With r2SCAN meta-GGA, we obtain for RuRh6Zn (space group P4/mmm, no. 123) a ΔHf of -0.09 eV/atom.
With DFT (PBEsol), we obtain for Sr2IrO3 (space group Immm, no. 71) a ΔHf of -2.06 eV/atom.
With r2SCAN meta-GGA, we obtain for HfMnCo2Ir2Ga2 (space group P-4m2) a ΔHf of -0.56 eV/atom.
Calculations on Sr2BiPdO6 (space group P21/c, no. 14) with r2SCAN meta-GGA yield a ΔHf of -1.80 eV/atom.
Calculations on Pb2PtBr8 (space group C2/m, no. 12) with r2SCAN+rVV10 yield a ΔHf of -0.68 eV/atom.
With r2SCAN meta-GGA, we obtain for Ag5Au2Ga2 (space group C2/m, no. 12) a ΔHf of -0.03 eV/atom.
With r2SCAN+rVV10, we obtain for NaInGeS4 (space group Cmcm) a ΔHf of -0.78 eV/atom.
With r2SCAN+rVV10, we obtain for Ba4TiSb4 (space group P42/nmc, no. 137) a ΔHf of -1.15 eV/atom.
With r2SCAN meta-GGA, we obtain for Sc2FePt (space group P4/mmm, no. 123) a ΔHf of -0.65 eV/atom.
With DFT-LDA, we obtain for Mg4La2PtCu (space group Amm2, no. 38) a ΔHf of -0.42 eV/atom.
Calculations on HfNbCS (space group P-6m2, no. 187) with r2SCAN meta-GGA yield a ΔHf of -1.27 eV/atom.
Calculations on NiPd2 (space group I4/mmm, no. 139) with r2SCAN meta-GGA yield a ΔHf of -0.02 eV/atom.
With r2SCAN+rVV10, we obtain for KLiNpCl6 (space group P-31c, no. 163) a ΔHf of -2.23 eV/atom.
Calculations on K2BiSbS2Te2 (space group P21/m, no. 11) (m/n superlattice, m = 2, n = 2) with DFT-LDA (remark: doubtful: it includes the strain energy of another functional's geometry) yield a ΔHf of -0.69 eV/atom.
With PET-OMATPES (a learned potential that was trained on r2SCAN), at its own relaxed structure and not DFT's, we obtain for D022 VAl3 (space group I4/mmm) a ΔHf of -0.35 eV/atom. When it is measured, the formation enthalpy is -111 kJ/mol (at 298 K, by calorimetry).
With r2SCAN meta-GGA, we obtain for Ta6Mo (space group R-3m, no. 166) a ΔHf of -0.05 eV/atom.